DFT results

Within GGA-PBEsol, L10 AuCu is found to have a frequency of the lowest Γ-point optical mode (negative values denote imaginary frequencies) of 152.2 cm⁻¹, a direction-averaged CLTE at 300 K of 14.10 ppm/K, a Grüneisen parameter at 300 K of 2.539, an isobaric heat capacity at 300 K of 50.16 J/(mol K) and a S(298.15 K) of 80.52 J/(mol K). Experiment gives AuCu (phase not stated) a standard entropy of 19.1 cal/(mol K) (298.15 K). Experiment gives Cu0.5Au0.5 (alloy, Fm-3m) a heat capacity of 24.66 J/(mol K) (298.15 K, isothermal calorimetry). Experiment gives AuCu (ordered, face-centred tetragonal, P4/mmm) a linear thermal expansion coefficient of 13.3 10⁻⁶/K (293 K).
Within PBEsol, harmonic, at constant volume, beta1-NiZn (P4/mmm) is found to have a PBEsol harmonic phonon heat capacity C_V at 298 K of 46.6 J/(mol K).
ordered LaI0.5Cl0.5O3 (P1) (element: I) was studied in a learned potential, harmonic, on a structure that the potential relaxed and DFT didn't, where its upper-to-lower edge frequency ratio of the lowest phonon band gap (machine-learning potential, 1 if no gap) equals 1.14, its ZPE (MLIP) equals 63.1 meV/atom, its vibrational contribution to the entropy at T = 298 K (ML potential) equals 115.0 J/(mol K) and its I phonon band center (MLIP) equals 289 cm⁻¹.
SrHf(BO3)2 (R-3) (element: Sr) was studied in PBEsol, harmonic, where its upper bound over lower bound of the lowest phononic bandgap from DFT-PBEsol (taken as 1 without a gap) equals 1.12, its phonon zero-point energy (ZPE) with the PBEsol functional equals 91.6 meV/atom, its phonon entropy at 298 K calculated with the PBEsol functional equals 182 J/(mol K), its phonon band centre of the Sr sublattice (DFT-PBEsol) equals 120 cm⁻¹, its PBEsol average force constant of strontium equals 91 N/m and its single-axis r.m.s. vibration amplitude of strontium at 0 K calculated with the PBEsol functional equals 0.0433 Å.
antiperovskite Sc3InN (element: Sc) was studied in PBEsol, harmonic, where its upper bound over lower bound of the lowest phononic bandgap from DFT-PBEsol (taken as 1 without a gap) equals 1.26, its phonon zero-point energy (ZPE) with the PBEsol functional equals 46.4 meV/atom, its phonon entropy at 298 K calculated with the PBEsol functional equals 126.5 J/(mol K), its phonon band centre of the Sc sublattice (DFT-PBEsol) equals 225 cm⁻¹, its PBEsol average force constant of scandium equals 147 N/m and its single-axis r.m.s. vibration amplitude of scandium at 0 K calculated with the PBEsol functional equals 0.0431 Å.
Within GGA-PBEsol, hcp Y (P6_3/mmc) is found to have a frequency of the lowest Γ-point optical mode (negative values denote imaginary frequencies) of 87.93 cm⁻¹, a direction-averaged CLTE at 300 K of 7.103 ppm/K, a Grüneisen parameter at 300 K of 0.663, an isobaric heat capacity at 300 K of 25.73 J/(mol K) and a S(298.15 K) of 44.38 J/(mol K). When it is measured, the linear thermal expansion coefficient is 10.6 10⁻⁶/K (polycrystal, 295 K, CRC Handbook value), the Grüneisen parameter is 1, the heat capacity is 26.4 J/(mol K) (298 K) and the standard entropy is 44.4 J/(mol K) (α, 298 K).
Ho2Yb7O10 (Cmcm) was studied in a learned potential, quasi-harmonic to first order, at constant pressure, on a structure that the potential relaxed and DFT didn't, where its molar heat capacity C_p at 300 K using a machine-learning force field equals 422 J/(mol K).
Within PET-OMAD-S (machine-learned potential), B1 CsCl is found to have a direction-averaged CLTE at 300 K of 43.70 ppm/K, a Grüneisen parameter at 300 K of 1.871, an isobaric heat capacity at 300 K of 52.86 J/(mol K) and a S(298.15 K) of 105.44 J/(mol K). In experiments on CsCl (Pm-3m), the linear thermal expansion coefficient is 46.3 10⁻⁶/K (293 K), the Grüneisen parameter is 1.97 (at normal volume (V/V0 = 1)), the heat capacity is 52.6 J/(mol K) (298 K) and the standard entropy is 101.17 J/(mol K) (298 K).
Within PBEsol with the coupling to phonons, W2B (Cmcm) is found to have a Sommerfeld coefficient of 4.39 mJ/(mol K²). Experiment gives W2B (I4/mcm) a Sommerfeld coefficient of 5.19 mJ/(mol K²).
Ir3Pt (Pm-3m) was studied in GGA-PBEsol, where its direction-averaged CLTE at 300 K equals 6.710 ppm/K, its Grüneisen parameter at 300 K equals 2.522, its isobaric heat capacity at 300 K equals 100.84 J/(mol K) and its S(298.15 K) equals 146.64 J/(mol K). When Pt0.25Ir0.75 (alloy, Fm-3m) is measured, the linear thermal expansion coefficient is 7.38 10⁻⁶/K (295 to 378 K, push-rod dilatometry).
Within GGA-PBEsol, Al (Fm-3m) is found to have a direction-averaged CLTE at 300 K of 19.67 ppm/K, a Grüneisen parameter at 300 K of 2.057, an isobaric heat capacity at 300 K of 23.85 J/(mol K) and a S(298.15 K) of 26.90 J/(mol K). Measurements on it find a linear thermal expansion coefficient of 23.5 10⁻⁶/K (fcc, 273 to 373 K), a Grüneisen parameter of 2.17 (293 K, from expansion), a heat capacity of 24.3 J/(mol K) (300 K) and a standard entropy of 28 J/(mol K) (cubic, 298.15 K).
Within PBEsol, harmonic, TaNbSn (I4mm) is found to have a phonon entropy at 298 K calculated with the PBEsol functional of 104.4 J/(mol K), a lowest phonon frequency at cell-doubling q-points (PBEsol, negative if imaginary) of 86 cm⁻¹, a PBEsol wavenumber of the highest mode at q = 0 with no LO-TO correction of 215 cm⁻¹, an average phonon wavenumber in GGA-PBEsol of 151 cm⁻¹, a phonon zero-point energy (ZPE) with the PBEsol functional of 28.2 meV/atom and an upper bound over lower bound of the lowest phononic bandgap from DFT-PBEsol (taken as 1 without a gap) of 1.
Within a learned potential, harmonic, on a structure that the potential relaxed and DFT didn't, Rb6V11O28 (P1) is found to have an upper-to-lower edge frequency ratio of the lowest phonon band gap (machine-learning potential, 1 if no gap) of 1.02, a ZPE (MLIP) of 67.9 meV/atom and a vibrational contribution to the entropy at T = 298 K (ML potential) of 1022 J/(mol K).
ordered Ba0.5Sr0.5HfO3 (Cmcm) was studied in a learned potential, harmonic, at constant volume, on a structure that the potential relaxed and DFT didn't, where its lattice specific heat C_v at 298 K (harmonic phonons, ML potential) equals 102.5 J/(mol K).
Within a learned potential, harmonic, on a structure that the potential relaxed and DFT didn't, BaPtGe2 (Cmcm) is found to have an upper-to-lower edge frequency ratio of the lowest phonon band gap (machine-learning potential, 1 if no gap) of 1, a ZPE (MLIP) of 23.0 meV/atom and a vibrational contribution to the entropy at T = 298 K (ML potential) of 161.2 J/(mol K).
TiFeH3 (Cmcm) (element: H) was studied in PET-OMat, harmonic (on a structure that the potential relaxed and DFT didn't), where its upper-to-lower edge frequency ratio of the lowest phonon band gap (machine-learning potential, 1 if no gap) equals 2.26, its ZPE (MLIP) equals 140.3 meV/atom, its vibrational contribution to the entropy at T = 298 K (ML potential) equals 62.5 J/(mol K), its lattice specific heat C_v at 298 K (harmonic phonons, ML potential) equals 61.0 J/(mol K), its H phonon band center (MLIP) equals 1123 cm⁻¹ and its rms displacement of H along one axis at 298 K from a machine-learned potential equals 0.141 Å.
Tl2PbSb (P4/nmm) was studied in PET-OMat, quasi-harmonic to first order, at constant pressure, on a structure that the potential relaxed and DFT didn't, where its molar heat capacity C_p at 300 K using a machine-learning force field equals 106.8 J/(mol K).
Within PBEsol, harmonic, CaIrSi3 (I4mm) (element: Ir) is found to have an upper bound over lower bound of the lowest phononic bandgap from DFT-PBEsol (taken as 1 without a gap) of 1.14, a phonon zero-point energy (ZPE) with the PBEsol functional of 41.9 meV/atom, a phonon entropy at 298 K calculated with the PBEsol functional of 137.0 J/(mol K), a phonon band centre of the Ir sublattice (DFT-PBEsol) of 134 cm⁻¹, a PBEsol average force constant of iridium of 283 N/m and a single-axis r.m.s. vibration amplitude of iridium at 0 K calculated with the PBEsol functional of 0.0292 Å.
Within GGA-PBEsol, B1 ScS is found to have a direction-averaged CLTE at 300 K of 12.16 ppm/K, a Grüneisen parameter at 300 K of 1.829, an isobaric heat capacity at 300 K of 46.30 J/(mol K) and a S(298.15 K) of 52.90 J/(mol K).
Within PET-OMAD-S (machine-learned potential), CdZnS2 (R3m) is found to have a frequency of the lowest Γ-point optical mode (negative values denote imaginary frequencies) of 53.36 cm⁻¹, a direction-averaged CLTE at 300 K of 5.637 ppm/K, a Grüneisen parameter at 300 K of 0.641, an isobaric heat capacity at 300 K of 91.84 J/(mol K) and a S(298.15 K) of 131.12 J/(mol K).
YB2C2 (P4/mbm) was studied in r2SCAN with the coupling to phonons, where its Sommerfeld constant γ from r2SCAN equals 3.17 mJ/(mol K²). As measured, YB2C2 (P4/mbm) has a Sommerfeld coefficient of 3.15 mJ/(mol K²) (below 1.6 K, by heat capacity, on a textured polycrystal).
Within PBEsol with the coupling to phonons, KNi2Se2 (I4/mmm) is found to have a Sommerfeld coefficient of 21.79 mJ/(mol K²). When it is measured, the Sommerfeld coefficient is 44 mJ/(mol K²) (with a mass enhanced only at low temperatures, from 2 to 10 K, by heat capacity, on a powder).
ordered HfNiSn0.25Ge0.75 (P-43m) was studied in GGA-PBEsol, where its direction-averaged CLTE at 300 K equals 7.789 ppm/K, its Grüneisen parameter at 300 K equals 1.543, its isobaric heat capacity at 300 K equals 70.80 J/(mol K) and its S(298.15 K) equals 93.54 J/(mol K).
Within GGA-PBEsol, matlockite-type BaFI (P4/nmm) is found to have a frequency of the lowest Γ-point optical mode (negative values denote imaginary frequencies) of 65.50 cm⁻¹, a direction-averaged CLTE at 300 K of 25.27 ppm/K, a Grüneisen parameter at 300 K of 1.714, an isobaric heat capacity at 300 K of 74.91 J/(mol K) and a S(298.15 K) of 127.44 J/(mol K).
Within PET-OMAD, quasi-harmonic to first order, at constant pressure (on a structure that the potential relaxed and DFT didn't), CaOsGeSi (Cmcm) is found to have a molar heat capacity C_p at 300 K using a machine-learning force field of 92.4 J/(mol K).
ordered Cd0.5Zn0.5Se (R3m) was studied in PET-OMAD-S (machine-learned potential), where its frequency of the lowest Γ-point optical mode (negative values denote imaginary frequencies) equals 42.45 cm⁻¹, its direction-averaged CLTE at 300 K equals 6.046 ppm/K, its Grüneisen parameter at 300 K equals 0.634, its isobaric heat capacity at 300 K equals 47.96 J/(mol K) and its S(298.15 K) equals 79.16 J/(mol K).
Within PET-MAD corrected by r2SCAN+rVV10, by thermodynamic integration, CdI2-type MgCl2 is found to have an enthalpy of fusion from a DFT-corrected potential of 45.6 kJ/mol, a volume change on fusion from a machine-learning potential with DFT corrections of 22.3 % and a melting temperature of 1057 K. As measured, MgCl2 (R-3m) has a melting point of 712 °C (thermal analysis).
Within GGA-PBEsol, rock-salt ZnO (Fm-3m) (at 3 GPa) is found to have a direction-averaged CLTE at 300 K of 12.32 ppm/K, a Grüneisen parameter at 300 K of 2.013, an isobaric heat capacity at 300 K of 43.70 J/(mol K) and a S(298.15 K) of 46.92 J/(mol K). Measurements on ZnO (Fm-3m) find a linear thermal expansion coefficient of 15.9 10⁻⁶/K (nanostructure, 298 K, X-ray powder diffraction). Measurements on ZnO (P63mc) at ambient pressure find a Grüneisen parameter of 0.81. Measurements on ZnO (wurtzite, P63mc) at ambient pressure find a standard entropy of 43.9 J/(mol K). Measurements on ZnO (zincite, P63mc) at ambient pressure find a heat capacity of 40.25 J/(mol K) (298 K).
cubic perovskite BaSnO3 (under 5 GPa) was studied in GGA-PBE, where its frequency of the lowest Γ-point optical mode (negative values denote imaginary frequencies) equals 126.4 cm⁻¹, its direction-averaged CLTE at 300 K equals 8.813 ppm/K, its Grüneisen parameter at 300 K equals 1.753, its isobaric heat capacity at 300 K equals 105.40 J/(mol K) and its S(298.15 K) equals 126.85 J/(mol K). Experiment gives BaSnO3 (cubic, Pm-3m) at ambient pressure a linear thermal expansion coefficient of 9.3 10⁻⁶/K (ceramic, 273 to 593 K).
Within GGA-PBEsol, Y3MgTl2 (P-3m1) is found to have a direction-averaged CLTE at 300 K of 13.98 ppm/K, a Grüneisen parameter at 300 K of 1.601, an isobaric heat capacity at 300 K of 150.96 J/(mol K) and a S(298.15 K) of 265.08 J/(mol K).
HgAl2Te4 (I-4) (temperature: 300) was studied in PET-OMAD, anharmonic (SCPH), at 300 K, on a structure that the potential relaxed and DFT didn't, where its MLIP-based SCPH volume V at T = 300 K equals 31.91 Å³/atom and its S_vib (300 K, SCPH, MLIP) equals 295.4 J/(mol K).
NbP (I4_1md) was studied in PET-OMAD-S (machine-learned potential), where its direction-averaged CLTE at 300 K equals 6.773 ppm/K, its Grüneisen parameter at 300 K equals 1.542, its isobaric heat capacity at 300 K equals 43.68 J/(mol K) and its S(298.15 K) equals 45.60 J/(mol K).